First-principles data

[r²SCAN] Li2NbO6Ta [#99]: compression modulus = 135 GPa
[r²SCAN] Rh3Bi [Pm-3m]: compression modulus = 201 GPa
[PBEsol] O6PbTa2 [#62]: compression modulus = 131 GPa
[r2SCAN+rVV10] In2MgS4 [#91]: compression modulus = 77 GPa
[PBEsol] TiV2C2 [Immm]: compression modulus = 217 GPa
[r²SCAN] ScZn8Zr3 [#156]: compression modulus = 106 GPa
[r²SCAN] Sc3Pt4In [Pmma]: compression modulus = 151 GPa
[HSE06] wurtzite AlN [P63mc]: compression modulus = 212 GPa; vs experiment: bulk modulus = 201 GPa
[r²SCAN] perovskite-type RbNbO3 [Amm2]: compression modulus = 94 GPa
[PBEsol] TiV3 [#123]: compression modulus = 170 GPa
[AM05, Reuss's bound, as under hydrostatic pressure] rhodochrosite (CMnO3) [#167]: compression modulus = 97 GPa; vs experiment: bulk modulus = 108 GPa (compression equation of state)
[r²SCAN] Ge2Lu2Mg [#127]: compression modulus = 84 GPa